When RbAu (P-6m2) is calculated with MS1, the mean atomic volume is 44.7 Å³/atom. Experimentally, RbAu (Pm-3m) has a volume of 34.41 Å³/atom (293 K, diffraction).